1. LiYF4 (space group I41/a): GW (G0W0@r2SCAN) calculated least direct gap 12.53 eV, quasiparticle weight at valence top 0.81, quasiparticle weight at conduction bottom 0.89, calculated band gap with spin-orbit coupling 12.51 eV, calculated least direct gap with spin-orbit coupling 12.51 eV [lab value: band gap 10.3 eV (scheelite, single crystal)]
2. Cs2TlScBr6 (space group R-3): HSE calculated least direct gap 4.00 eV, calculated band gap with spin-orbit coupling 3.84 eV, calculated least direct gap with spin-orbit coupling 3.86 eV
3. CoAlF5 (space group Immm): HSE calculated least direct gap 5.19 eV, density 3.68 g/cm³, energy above competing phases 35 meV/atom
4. C11H9Cl2N3O (space group P-1): r2SCAN+rVV10 calculated least direct gap 3.51 eV
5. TaI2Br2 (space group Immm): r2SCAN+rVV10 calculated least direct gap 1.22 eV, calculated band gap with spin-orbit coupling 1.14 eV
6. ordered Cs1.5K0.5TeO3 (space group P-3m1): HSE calculated least direct gap 4.75 eV, calculated band gap with spin-orbit coupling 4.64 eV, calculated least direct gap with spin-orbit coupling 4.70 eV
7. C6H4O2NBr (space group P-1): HSE calculated least direct gap 3.42 eV, calculated band gap with spin-orbit coupling 3.31 eV
8. Be2GeS4 (space group I-42m): r2SCAN+rVV10 calculated least direct gap 3.12 eV
9. Na2Se2O7 (space group P-1): HSE calculated least direct gap 5.35 eV, density 3.23 g/cm³, energy above competing phases -7 meV/atom
10. LiDyOF2 (space group Cmcm): HSE (remark: 4f levels left out) calculated least direct gap 6.85 eV
11. Ni3VTe2S2 (space group Cmm2): HSE calculated least direct gap 0.10 eV
12. Ga2SiSe (space group I-42d): HSE calculated least direct gap 1.84 eV, calculated band gap with spin-orbit coupling 1.67 eV
13. CuMn2(PO4)3 (space group P-1): r2SCAN+U calculated least direct gap 0.52 eV
14. RbHoSnTe3 (space group P21/m): HSE (remark: 4f levels left out) calculated least direct gap 1.38 eV, calculated band gap with spin-orbit coupling 1.24 eV, calculated least direct gap with spin-orbit coupling 1.25 eV
15. Y3BiRu4O14 (space group R-3m): r²SCAN calculated least direct gap 0.36 eV, calculated band gap with spin-orbit coupling 0.17 eV
16. Na2W3S4 (space group R-3): HSE calculated least direct gap 2.37 eV, calculated band gap with spin-orbit coupling 2.18 eV
17. copper(I) selenide (Cu2Se) (space group P-3m1): r²SCAN calculated least direct gap 0.16 eV, calculated band gap with spin-orbit coupling 0.10 eV [lab value: Cu2Se (fluorite, Fm-3m): band gap 1.2 eV (300 K, direct, uncertain); Cu2Se (phase not stated): band gap 1.4 eV]
18. Sr2Pa(SH)S4 (space group Cmc2_1): HSE calculated least direct gap 2.52 eV, calculated band gap with spin-orbit coupling 2.42 eV, calculated least direct gap with spin-orbit coupling 2.48 eV
19. C10H20Cl2N2O2Si2 (space group P21/c): HSE calculated least direct gap 5.97 eV, calculated band gap with spin-orbit coupling 5.93 eV
20. Ba2ZnS3 (space group Pnma): HSE calculated least direct gap 2.95 eV, density 4.49 g/cm³, energy above competing phases -7 meV/atom [lab value: band gap 3.18 eV (powder, optical absorption spectrum), density 4.52 g/cm³ (orthorhombic, calculated from lattice parameters)]
21. Mn4Nb2O9 (space group Cc): HSE calculated least direct gap 3.45 eV
22. C16H15NO4S (space group P-1): HSE calculated least direct gap 3.98 eV, calculated band gap with spin-orbit coupling 3.98 eV
23. Ba2CaC6O6N6 (space group R-3): HSE06+D3 calculated least direct gap 6.11 eV, density 3.72 g/cm³, energy above competing phases -24 meV/atom
24. K2TlGaO4 (space group I-4): HSE calculated least direct gap 2.80 eV, calculated band gap with spin-orbit coupling 2.81 eV, calculated least direct gap with spin-orbit coupling 2.81 eV